[Boltzmann equation in r²SCAN+rVV10] ordered GaSe₀.₇₅S₀.₂₅ [#11], temperature: 300: mean lattice thermal conductivity at 300 K by the Boltzmann equation in r2SCAN = 15.11 W/(m K), lattice thermal conductivity in its worst direction at 300 K by the Boltzmann equation in r2SCAN = 1.74 W/(m K), ratio of the best direction's lattice thermal conductivity to the worst's at 300 K by the Boltzmann equation in r2SCAN = 12.92, mean width of the phonons, as a share of their frequency, at 300 K by the Boltzmann equation in r2SCAN = 0.60 %, share of the lattice thermal conductivity that is tunnelling between modes at 300 K by the Boltzmann equation in r2SCAN = 1.00 %
[r²SCAN+U+rVV10] C₆H₁₃Cl₂Fe₂NO₁₁ [#9]: elastic constant (C11) = 23.0 GPa, elastic constant (C12) = 13.0 GPa, elastic constant (C13) = 13.0 GPa, elastic constant (C22) = 28.4 GPa, elastic constant (C23) = 23.5 GPa, elastic constant (C33) = 37.5 GPa
[r²SCAN with HSE06 band edges] Zn₄BeS₅ [#119], Zn_Be center, at the chemical potential limit most favorable to the defect (remark: Its formation energy is below zero at every Fermi level, so either the crystal takes up this defect in bulk, or a competing phase that would limit it isn't listed): formation energy with Fermi level in mid gap = -0.23 eV
[r²SCAN] Zr₂CrWTa₄C₈ [#2], -1.5% (001) biaxial strain: longest distance from Ta to its first shell of neighbours = 2.321 Å, strain normal to the (001) plane = 0.948 %
[r²SCAN] EuH2 [P63/mmc]: reflectance (450 nm) = 11 %, reflectance (550 nm) = 18 %, reflectance (633 nm) = 22 %, reflectance (650 nm) = 23 %
[r²SCAN] Sr₂AuIn₂ [#12]: permittivity at 633 nm (ε1) = -2.5, permittivity at 633 nm (ε2) = 15
[r²SCAN+rVV10] amorphous Sb57Ge13Se30 (remark: a learned potential made the glass): harmonic heat capacity (100 K) = 0.188 J/(g K), harmonic heat capacity (150 K) = 0.215 J/(g K), harmonic heat capacity (200 K) = 0.226 J/(g K), harmonic heat capacity (250 K) = 0.232 J/(g K), harmonic heat capacity (300 K) = 0.235 J/(g K), harmonic heat capacity (400 K) = 0.239 J/(g K)
[r²SCAN+D4] LiMgVO4 [Cmcm]: calculated least direct gap = 3.95 eV [experiment: band gap 3.43 eV (powder, UV-Vis diffuse reflectance)]
[HSE06 with spin–orbit coupling] CdSnSbP [#24], p-type conduction: highest power factor over relaxation time (with a coefficient of at least 100 microvolt per K, 300 K) = 4.4 ×10¹⁰ W/(m K² s), highest power factor over relaxation time (with a coefficient of at least 100 microvolt per K, 600 K) = 17 ×10¹⁰ W/(m K² s), highest power factor over relaxation time (with a coefficient of at least 100 microvolt per K, 900 K) = 38 ×10¹⁰ W/(m K² s)
[r²SCAN+rVV10 with HSE06 band edges] ZnBeTe₂ [#31], Al_Be center: transition level above valence band (+1/-1) = 2.21 eV, transition level below conduction band (+1/-1) = 0.41 eV
[r²SCAN+U] BaCoP₂O₇ [#2]: mean spins with what they induce (Co) = 3 μB
[r²SCAN+rVV10] In3SiF7 [Cm]: exfoliation energy = 20.4 meV/Å², exfoliation energy = 55 meV/atom, exfoliation energy without relaxing the layer = 40.5 meV/Å², layer step in vacuum level = 0.94 eV
[r²SCAN+D3(BJ)] RbKLi₂Se₂ [#99], -1.5% (110) biaxial strain: lowest optical phonon at the zone centre (negative if imaginary) = 79.72 cm⁻¹, mean electronic relative permittivity = 3.782, long-wavelength refractive index (mean over directions) = 1.945
[r²SCAN] Ti₂CuB₂ [#65]: bulk modulus = 196 GPa
[r²SCAN] Mg₃NiPt₂In₃ [#189]: electrons per atom (filled shells, In 5p) = 2.6, band centre from the Fermi level (filled shells, In 5p) = -3.36 eV
[r²SCAN] TaNbO₅ [#9]: electrons per atom (filled shells, Ta 5d) = 2.3, band centre from the valence band top (filled shells, Ta 5d) = -3.83 eV, electrons per atom (filled shells, Nb 4d) = 2.5, band centre from the valence band top (filled shells, Nb 4d) = -3.71 eV, electrons per atom (filled shells, O 2p) = 4.8, band centre from the valence band top (filled shells, O 2p) = -2.45 eV
[r²SCAN+rVV10] K(100)/Ag₂ZnSnS₄(001) (remark: this method failed a lab check: work of separation): work of separation = 0.80 J/m²
[r²SCAN] La2NiGa8 [P4/mmm]: colour CIELAB (L*) = 86, colour CIELAB (a*) = -2, colour CIELAB (b*) = 2, colour CIELAB (C*) = 3
[r²SCAN] V₂AuGa [#123]: electrons per atom (filled shells, Ga 4p) = 2.7, band centre from the Fermi level (filled shells, Ga 4p) = -3.50 eV
[GGA-PBEsol] Mg₃WN₃ [#63]: lowest optical phonon at the zone centre (negative if imaginary) = 106.9 cm⁻¹
[r²SCAN+rVV10] Ba2Pd3SnSb4 [P-4m2]: unscreened plasma energy of free electrons = 3.12 eV, least unscreened plasma energy over polarisations = 1.49 eV, lowest plasmon = 11.88 eV, sunlight absorbed by an opaque piece = 46 %, daylight through a 10 nm film = 33 %, width of hyperbolic range = 0.00 eV
[r²SCAN with spin–orbit coupling] V2O5 [C2/m], electrons: highest power factor over relaxation time (300 K) = 7.9 ×10¹⁰ W/(m K² s), highest power factor over relaxation time (600 K) = 16 ×10¹⁰ W/(m K² s), highest power factor over relaxation time (900 K) = 19 ×10¹⁰ W/(m K² s)
[r²SCAN] CrNiPd₂ [#123]: shear modulus = 71.3 GPa, Young's modulus = 187 GPa, Poisson ratio = 0.31, density = 9.82 g/cm³, hydrostatic bulk modulus = 164 GPa, universal anisotropy index = 0.87
[r²SCAN+U and HSE06] MgV3O6 [P1]: strongest infrared line = 480 cm-1, strongest infrared line's intensity = 1168 km/mol, total infrared intensity = 9076 km/mol, highest polar longitudinal frequency = 776 cm-1